First-principles data

- CaOs2Al3 [P4/mmm]: r2SCAN+rVV10 density of states within about 0.2 eV of the Fermi level 0.642 states/eV per atom
- amorphous Ge70Zr30 oxide: r2SCAN+rVV10 (remark: a learned potential made the glass; this method failed its lab check; its conductivities tend to be low) Allen-Feldman thermal conductivity (100 K) 0.388 W/(m K), Allen-Feldman thermal conductivity (150 K) 0.513 W/(m K), Allen-Feldman thermal conductivity (200 K) 0.594 W/(m K), Allen-Feldman thermal conductivity (250 K) 0.652 W/(m K), Allen-Feldman thermal conductivity (400 K) 0.748 W/(m K), Allen-Feldman thermal conductivity (500 K) 0.780 W/(m K)
- RbNa2CrO4 [I-42m]: r2SCAN+U energy above hull 6 meV/atom, density 3.31 g/cm³
- Na2ZrSiO5 [P21/c]: r2SCAN shifted to the HSE06 gap onset of direct absorption at 1 per μm 5.90 eV, calculated onset above band gap 0.16 eV, onset of direct absorption at 10 per μm 5.97 eV, direct absorption at 589 nm 0.00 per μm, efficiency of an ideal solar cell 0.5 μm thick by direct absorption 0.0 %
- NaCuGa2Se4 [I-4]: r²SCAN band centre from the valence band top (filled shells, Se 4p) -2.87 eV
- Hg3WN4 [I-42m], -1% uniaxial strain along [001]: PBEsol density of states within about 0.2 eV of the Fermi level 0.153 states/eV per atom, energy relative to the unstrained cell 0.314 meV/atom, uniaxial stress, positive in tension -0.565 GPa
- MgPbS2 [R-3m]: PBEsol electron effective mass 0.30 m_e
- Hf3O3N2 [Cm], N-site vacancy (VN), site 2a at 0.16 0 0.51: r2SCAN with HSE06 band edges (remark: further charges may be stable) emission width at 300 K (electron capture at charge +2) 0.52 eV
- Ca3Mn2W2O12 [P1]: r2SCAN+U elastic constant (C45) -10.3 GPa, elastic constant (C46) 0.5 GPa, elastic constant (C56) 3.5 GPa
- EuCuScSeS2 [Cmcm]: r²SCAN magnetisation 0.65 T
- CaCdSe2 [P4/mmm]: PBEsol lowest optical phonon at the zone centre (negative if imaginary) 33.16 cm⁻¹
- TaMn2Al5 [I4/mmm]: r²SCAN plasma frequency 3.59 eV, rms Fermi velocity 3.73 ×10⁵ m/s, resistivity times mean free path 15.5 ×10⁻¹⁶ Ω m², lowest plasma frequency 3.32 eV, highest plasma frequency 3.71 eV, resistivity times mean free path along best axis 14.3 ×10⁻¹⁶ Ω m²
- Ti2CrN [P-3m1]: PBEsol density 5.592 g/cm³, mean distance to the nearest neighbour 2.220 Å, lattice constant a 2.895 Å, lattice constant c 13.24 Å, mean distance from the Ti site to its 3 nearest neighbours 2.069 Å
- LaCo2Cu [R3m]: r²SCAN plasma frequency 2.38 eV, rms Fermi velocity 2.34 ×10⁵ m/s, resistivity times mean free path 23.4 ×10⁻¹⁶ Ω m², lowest plasma frequency 2.14 eV, highest plasma frequency 2.48 eV, resistivity times mean free path along best axis 21.0 ×10⁻¹⁶ Ω m²
- HfZrFe [C2/m]: r²SCAN states at the Fermi level per eV per atom of its element (Hf 5d) 0.75, states at the Fermi level per eV per atom of its element (Zr 4d) 0.71, states at the Fermi level per eV per atom of its element (Fe 3d) 0.52
- Th2O(AsO3)(AsO4) [Cm]: r2SCAN shifted to the HSE06 gap refractive index at 589 nm (along b) 1.91, refractive index at 589 nm (at 60° from a) 1.93, refractive index at 589 nm (at 24° from c) 2.00
- La2CoCrO6 [P21/c]: HSE06 calculated least direct gap 2.98 eV
- CuTa2O6 [P-1]: r2SCAN+U Neel temperature 8.9 K, mean field temperature 23 K, Curie Weiss temperature -30 K, magnon bandwidth 14 meV, fastest magnon speed 12 km/s, slowest magnon speed 0.37 km/s
- Mg2TiAu3 [P4/mmm]: MS-PBEl density of states within about 0.2 eV of the Fermi level 0.479 states/eV per atom, spin polarisation near the Fermi level 15.46 %, largest spin moment on one atom 0.777 μB
- Gd3WO6Cl3 [P63/m]: r²SCAN electrons per atom (filled shells, O 2p) 4.8, band centre from the valence band top (filled shells, O 2p) -2.44 eV, electrons per atom (filled shells, Cl 3p) 5.4, band centre from the valence band top (filled shells, Cl 3p) -1.79 eV
- Mn2GaAl [P4/mmm]: r²SCAN (remark: doubtful) volume 14.0 Å³/atom
- Ta8Ru [R-3]: r2SCAN+rVV10 density 16.52 g/cm³, energy above competing phases 17 meV/atom, cohesive energy 8.30 eV/atom, states at Fermi level 0.95 per eV per atom
- La3IrIn [Cmmm]: r²SCAN states at the Fermi level per eV per atom of its element (La 5d) 0.64, states at the Fermi level per eV per atom of its element (La 4f) 0.076, states at the Fermi level per eV per atom of its element (Ir 5d) 0.15, states at the Fermi level per eV per atom of its element (In 5s) 0.013, states at the Fermi level per eV per atom of its element (In 5p) 0.31
- MnNbF6 [P-1]: r2SCAN+U bulk modulus 13 GPa
- Li2ZnMn3O8 [P213]: r2SCAN+U volume 9.7 Å³/atom [experimental value: volume = 9.82 Å³/atom (diffraction)]
- SrPtO3 [P63/mmc]: r2SCAN+rVV10 formation energy -1.66 eV/atom
- luzonite Ga3AlAs4 [P-43m], As vacancy, in the growth that favours it most: r2SCAN with HSE06 band edges formation energy with Fermi level in mid gap 3.01 eV
- RhV2Se4 [C2/m]: r²SCAN mean spins with what they induce (V) 2.09 μB
- MnCoCuGa [F-43m]: r²SCAN wavelength (dip in reflectance) 440 nm, reflectance (dip in reflectance) 30 %
- LaMgSi2 [I41/amd]: r²SCAN electrons per atom (filled shells, La 5d) 2.4, band centre from the Fermi level (filled shells, La 5d) -2.45 eV, electrons per atom (filled shells, La 4f) 0.2, band centre from the Fermi level (filled shells, La 4f) -1.61 eV, electrons per atom (filled shells, Si 3p) 3.1, band centre from the Fermi level (filled shells, Si 3p) -3.21 eV
- C8H5FeNO2S [P21/m]: r2SCAN+rVV10 nearest neighbours (H–C) 1.08 Å, nearest neighbours (C–O) 1.14 Å, nearest neighbours (N–C) 1.17 Å, nearest neighbours (C–S) 1.62 Å, nearest neighbours (Fe–C) 1.76 Å
- pyrochlore lanthanum hafnium oxide [Fd-3m]: LDA formation energy -3.88 eV/atom